Table 2. Electron affinity of some elements
Element	EA (kJ/mol)
manganese	unbound
neon	unbound
barium	14
selenium	195
helium	unbound
vanadium	51